crystal & space group & case & method & remark & calculated lowest direct bandgap [eV] & expt. \\
\hline
2H-MoTe₂ & P6₃/mmc, #194 & - & SCAN & - & 1.091 & smallest direct gap 1.06 eV (roughly, as the A exciton's energy, at an unstated temperature, by spectroscopic ellipsometry, on exfoliated multilayer flakes) \\
MgNb2O6 & C2/m & - & PBEsol+U & doubtful: the cells may differ in a second way, such as a distortion that only some of them made, so their differences needn't come from the stated change & 3.914 & MgNb2O6 (Pbcn): optical gap 4.2 eV (single crystal, 15 K, optical absorption edge) \\
Zn₂Cd₃SSe₄ & Imm2, #44 & -0.75% (001) biaxial strain & optB88-vdW & - & 0.695 & - \\
C₆H₃Cl₃ & C2/c, #15 & - & M06-2X & - & 7.285 & - \\